Simulation summary

When NH4KI2 [I41/amd] is calculated with r2SCAN, the ⟨V_Bader⟩(K) is 24.3 Å^3, the ⟨V_Bader⟩(N) is 15.6 Å^3, the ⟨V_Bader⟩(H) is 3.7 Å^3 and the ⟨V_Bader⟩(I) is 64.1 Å^3. We ran r2SCAN on tetragonal FeRhPt2 [P4/mmm, No. 123] and found that its N(E_F) including spin-orbit coupling is 0.65 per eV per atom and its cohesive energy E_c including the spin-orbit interaction is 5.30 eV/atom. We ran r2SCAN on tetragonal Sr2Bi2Ti2OF2 [I4/mmm, No. 139] (remark: With all its spins parallel, the crystal lies 34 meV per spin above this order in r2SCAN, which is far more than in the model. So its spins don't follow the model, and none of these values can be relied on) and found that its mean combined spin moment of each Ti atom and the polarization it induces is 0.69 μ_B. When monoclinic lanthanum dititanate (La2Ti2O7) [P2_1, No. 4] is calculated with r2SCAN+rVV10, the calculated minimum direct energy gap is 3.31 eV. Measurements on it find a band gap of 3.8 eV (monoclinic perovskite). We ran HSE06 on a vacancy–zinc defect pair (V_Ga–Zn_Ga) in zinc-blende gallium(III) phosphide [F-43m, No. 216] (remark: the host may rearrange around Zn_Ga–v_Ga(-2); Zn_Ga–v_Ga can rearrange into a lower defect; v_Ga can rearrange into a lower defect) and found that its binding energy for Zn_Ga (q = -1) + V_Ga (q = -1) ⇌ (Zn_Ga–V_Ga) (q = -2) (energy released on pairing) is -0.05 eV. We ran r2SCAN on trigonal Ta3Fe8In [P3m1, No. 156] (remark: metallic, and in good metals electrons carry most of the heat) and found that its ratio of bulk to shear moduli (K/G) is 1.93, its longitudinal elastic wave velocity (v_l) is 5.14 km/s, its shear-wave speed c_s is 2.85 km/s, its average elastic wave velocity v_m is 3.17 km/s, its Debye temp. is 395 K and its κ_min is 1.1 W/m-K. We ran the learned potential PET-MAD, at its own relaxed structure and not DFT's on orthorhombic K3Al2Bi3 [Cmcm, No. 63] and found that its mean atomic volume of the MLFF-optimized structure is 36.78 Å³/atom, its MLIP formation energy (MLIP-relaxed structures) is -0.412 eV/atom and its machine-learned force field energy above the hull of competing phases at MLFF-optimised geometries is -26 meV per atom. When tetragonal Zr2IrCo3Si4 [P-4m2, No. 115] is calculated with PET-OMat-S (machine-learned potential), the volume is 14.1 Å³/atom. We ran r2SCAN+rVV10 on monoclinic Ba2Bi2O2Se3 [C2/m, No. 12] (absolute temperature 300 K) and found that its a-axis lattice thermal conductivity of a single 100 nm grain is 0.82 W/m-K, its κ_L ∥ b (within one 100 nm grain) is 2.2 W/m-K and its κ_L along c in a single 100 nm grain is 0.83 W/m-K. When rhombohedral Ra2CaC6O6N6 [R-3, No. 148] is calculated with r2SCAN, the effective mass of electrons is 4.00 m₀. When a (111) slab of orthorhombic Sr2Au3Si [Pmm2, No. 25] (top layer AuSi, then 2 Sr and, on the other side, top layer Au, then Au and 2 Sr) is calculated with r2SCAN, the γ_avg is 0.65 J/m^2 and the average isotropic surface stress (positive = tensile) is 0.6 N/m. When hexagonal TiVB4 [P6/mmm, No. 191] is calculated with PBEsol, the electronic DOS in a window of about ±0.2 eV centered on the Fermi energy is 0.311 states/eV per atom, the Drude ħω_p (rms average over x, y and z) is 5.601 eV, the in-plane Drude plasma frequency is 5.731 eV, the bare c-axis plasma frequency ω_p,c is 5.331 eV, the product of resistivity and electron mean free path, averaged over directions is 8.898 10⁻¹⁶ Ω m² and the in-plane ρλ product is 8.346 10⁻¹⁶ Ω m². When cubic Ru3Sn7 [Im-3m, No. 229] (absolute temperature 300 K) is calculated with r2SCAN (remark: metallic, and in good metals electrons carry most of the heat; the lattice part leaves out scattering by electrons, so may be too high), the lattice contribution to the thermal conductivity is 3.6 W/m-K, the phonon thermal conductivity of the isotopically pure crystal is 3.6 W/m-K, the lattice thermal conductivity at a grain size of 100 nm is 2.3 W/m-K, the phonon thermal diffusivity D_ph is 1.9 mm²/s, the heat capacity at constant volume (C_v) is 1.92 MJ/(m³ K) and the heat-capacity-weighted anharmonic linewidth-to-frequency ratio in percent is 1.6. When LaAgSe2 [P21/c] (at 300 K) is calculated with r2SCAN+rVV10, the lattice contribution to the thermal conductivity parallel to a is 0.69 W/m-K, the κ_lat (b axis) is 1.0 W/m-K and the lattice thermal conductivity κ_l in the c direction is 0.94 W/m-K. When cubic Li2CuSb [F-43m, No. 216] is calculated with LDA, the volume is 14.7 Å³/atom. When monoclinic GeSi8As7 [P2/m, No. 10] (temperature: 300) is calculated with Boltzmann equation in r2SCAN, the average κ_L at room temperature (BTE, r2SCAN) is 23.69 W/m-K, the smallest eigenvalue of the κ_L tensor at room temperature (r2SCAN-BTE) is 2.67 W/m-K, the ratio of largest to smallest principal lattice thermal conductivity at room temperature from the phonon Boltzmann equation at the r²SCAN level is 18.37, the r2SCAN Boltzmann-equation mean phonon linewidth relative to frequency at room temperature is 0.37 % and the wave-like tunneling fraction of the lattice thermal conductivity at room temperature from the Boltzmann transport equation with r2SCAN is 0.47 %. When the Mössbauer signal from 119Sn nuclei in hexagonal Hf4SnC2Sb [P-6m2, No. 187] is calculated with r2SCAN, the Sn Mössbauer shift δ (w.r.t. CaSnO3 or SnO2) is 2.01 mm/s, the Sn quadrupole splitting is 2.41 mm/s, the Sn-site V_zz is -29.1 ×10²¹ V/m² and the η_Q(Sn) is 0.00. When tetragonal CsCuO [I4_1/acd, No. 142] is calculated with r2SCAN+U, the energy relative to competing phases is 14 meV per atom. When tetragonal Sc2VAlN [P4/mmm, No. 123] is calculated with PBEsol, the bulk modulus B is 136 GPa. We ran r2SCAN on a (112) slab of tetragonal Ti4TaAl3 [I4/mcm, No. 140] and found that its vacuum work function is 3.75 eV. We ran r2SCAN+rVV10 on a-Si0.38Ba0.35B0.27O1.515 (remark: a learned potential made the glass) and found that its harmonic specific heat at 100 K is 0.225 J g⁻¹ K⁻¹, its harmonic specific heat at 150 K is 0.307 J g⁻¹ K⁻¹, its harmonic specific heat at 200 K is 0.373 J g⁻¹ K⁻¹, its harmonic specific heat at 250 K is 0.428 J g⁻¹ K⁻¹, its harmonic specific heat at room temperature is 0.474 J g⁻¹ K⁻¹ and its harmonic specific heat at 400 K is 0.543 J g⁻¹ K⁻¹. When zircosulfate (Zr(SO4)2·4H2O) is calculated with r2SCAN+rVV10, the closest H–O contact distance is 0.98 angstrom, the closest S–O contact distance is 1.47 angstrom and the closest Zr–O contact distance is 2.18 angstrom. When orthorhombic Sr2YScPt4Zn2 [C222, No. 21] is calculated with PBEsol, the formation energy is -0.82 eV/atom. When monoclinic Sn2Si2CGe3 [Cm, No. 8] is calculated with HSE06, the formation energy is 0.28 eV/atom. We ran MGGAC on In4GaAs5 [I-4] and found that its effective mass of electrons is 0.07 m₀. When triclinic Zr2Te4O11Br2 [P-1, No. 2] is calculated with r2SCAN+rVV10, the shear modulus is 27.4 GPa, the Young's modulus E is 66.3 GPa, the Poisson's coefficient ν is 0.21, the density ρ is 5.16 g cm⁻³, the bulk modulus −V(∂P/∂V) is 29.8 GPa and the universal anisotropy index (5G_V/G_R + K_V/K_R − 6) is 2.1. When monoclinic Pt2Cu5Au2 [C2/m, No. 12] is calculated with r2SCAN, the ρλ along the worst axis is 14.0 ×10⁻¹⁶ Ω m². When Sr4N2IBr [R-3m] is calculated with r2SCAN+rVV10, the effective mass of electrons is 0.52 m₀. We ran r2SCAN+rVV10 on rhombohedral BiSb3Te6 [R-3m, No. 166] and found that its bulk modulus B is 30 GPa. In the lab, Bi0.5Sb1.5Te3 (alloy, R-3m) shows a bulk modulus of 43.7 GPa (initial sample before powdering, 4 mass% excess Te, ultrasonic). We ran r2SCAN+rVV10 on monoclinic Tl3Y2SbS6 [C2/m, No. 12] and found that its effective mass of electrons at an angle of 5° to [10−1] is 0.15 m₀, its effective mass of electrons in the [101] direction is 0.41 m₀ and its m_e* along b is 0.48 m₀. When tetragonal lanthanum vanadate [I4_1/amd, No. 141] is calculated with r2SCAN, the frequency-pressure slope of the highest phonon mode is 6.1 cm-1/GPa, the Grüneisen constant of the highest-frequency vibration is 0.76, the minimum mode Grüneisen parameter for frequencies at or above 50 cm-1 is -10.1 and the incompressibility is 111 GPa. In the lab, LaVO4 (I41/amd) shows a bulk modulus of 93 GPa (nanostructure, high-pressure XRD). We ran r2SCAN+rVV10 on SrSnBr4 [P2/m] and found that its energy above hull (E_hull) is 56 meV per atom, its cohesive energy of the solid is 3.46 eV/atom, its density ρ is 4.14 g cm⁻³ and its formation enthalpy with spin-orbit coupling is -1.564 eV/atom.